First-principles data

At the DFT-r2SCAN level, Co1 Rh4 Y5 in P4/mmm, No. 123 shows a log moment slope with log volume of 2.03 and a hydrostatic bulk modulus of 105 GPa.
At the DFT-HSE06 level, In7Te10 in R32 shows a calculated least direct gap of 1.73 eV and a calculated band gap with spin-orbit coupling of 1.56 eV.
At the G0W0 from r²SCAN with spin-orbit coupling level, triclinic CuWO4 in P-1 (on the r2SCAN structure) shows a calculated band gap of 2.55 eV. Measurements on it find a band gap of 2.3 eV (triclinic, wolframite-related, 300 K, optical absorption).
According to r²SCAN+rVV10, amorphous Ge24As7Te29Se40 (remark: a learned potential made the glass; this method failed its lab check; its conductivities tend to be low) has a Allen-Feldman thermal conductivity (600 K) of 0.129 W/(m K).
At the r²SCAN+rVV10 with HSE06 band edges level, Fm-3m NaF(100) on Fd-3m ZnAl2S4(100) shows a valence offset (film less substrate) of -2.77 eV and a conduction offset (film less substrate) of 2.66 eV.
At the DFT-HSE06 level, Ge2 Ni1 Pt1 Si2 in R-3m, No. 166 shows a lowest optical phonon at the zone centre (negative if imaginary) of 55.96 cm⁻¹.
According to r²SCAN+rVV10, Nb2TeS3 in Pm has a bulk modulus of 42 GPa.
At the r²SCAN+rVV10 with HSE06 band edges level, Cmce Ba5Sb4(100) on P42/mnm MgF2(100) shows a valence offset (film less substrate) of 6.90 eV and a conduction offset (film less substrate) of -2.02 eV.
At the DFT-r2SCAN level, Eu2 Ge3 Li1 in Pnnm, No. 58 shows a mean Bader basin volume (Li) of 3.9 Å³, a mean Bader basin volume (Eu) of 21.7 Å³ and a mean Bader basin volume (Ge) of 31.1 Å³.
According to r²SCAN shifted to the HSE06 gap, SrZrF6 in Cmme has a refractive index at 589 nm (along a) of 1.53, a refractive index at 589 nm (along b) of 1.55 and a refractive index at 589 nm (along c) of 1.54.
According to HSE06+D3, Al2SbP in I-42d has a calculated band gap of 1.74 eV.
According to DFT-r2SCAN, chalcopyrite BeSiP2 has a hole mass (in the ab plane) of 0.43 m_e and a hole mass (along c) of 0.43 m_e.
According to r²SCAN + SOC, NbS2Br2 in P-1 has a undoped conductivity over relaxation time (best conducting, 900 K) of 0.00049 ×10¹⁸ per Ω m s, a undoped conductivity over relaxation time (second, 900 K) of 0.00026 ×10¹⁸ per Ω m s and a undoped conductivity over relaxation time (third, 900 K) of 0.00018 ×10¹⁸ per Ω m s.
According to the study of doping limits (r²SCAN, against HSE06's band edges), Al1 P1 Se4 Si1 Zn2 in I-4, No. 82 has a n-type doping limit below the conduction-band bottom of 0.95 eV.
According to DFT-HSE06, Al1 N1 O2 Zn2 in Cmc2_1, No. 36 has a lattice thermal conductivity in its best direction at 300 K by the Boltzmann equation in HSE06 of 26.83 W/(m K).
According to a learned potential, amorphous (SiO2)0.974(Al2O3)0.026 has a density of 2.218 g/cm³, a number density of 66.642 atoms/nm³ and a mean coordination of the cations of 3.993.
According to DFT-PBEsol, the (111) face of Pd1 Zn3 in Pm-3m, No. 221 (slab thickness = 4.4 Å) has a surface energy of 1.07 J/m².
At the DFT-r2SCAN level, CeMnAsO in P4/nmm (at 600 K) shows a frequency below which heat is carried (50%) of 60 cm-1 and a frequency below which heat is carried (90%) of 274 cm-1.
At the r²SCAN+rVV10 with HSE06 band edges level, tetragonal CdAs2 (100) covered by cubic Co2MnSi (211) (remark: this method failed a lab check: a barrier's change between two metals on one substrate) shows an electron barrier of 0.00 eV and a hole barrier of 0.91 eV.
According to DFT (LDA), Ca2 La1 Pb3 Pd1 Pt2 in Amm2, No. 38 (remark: doubtful: it includes the strain energy of another functional's geometry) has a formation energy of -0.79 eV per atom.
According to MACE-MPA-0 (machine-learned potential), C1 Nb1 Ru1 Zr1 in P6_3mc, No. 186 has a lowest optical phonon at the zone centre (negative if imaginary) of 37.08 cm⁻¹.
According to r²SCAN+D3(BJ), a sheet of V2O5 (vanadia) in P2_1/c, No. 14 (1L) has a cleavage energy of 0.37 J/m².
At the DFT-r2SCAN level, a dilute Li solute in Fe3 Ir2 in C2/m, No. 12 shows a heat of solution of Li of 0.11 eV, a heat of solution of Li at saturation of 0.45 eV and a change of volume by one atom of Li of -0.1 Å³.
According to DFT-r2SCAN, Ga3 Hf1 in Pm-3m, No. 221 has a mean Bader charge (Hf) of 1.33 e and a mean Bader charge (Ga) of -0.44 e.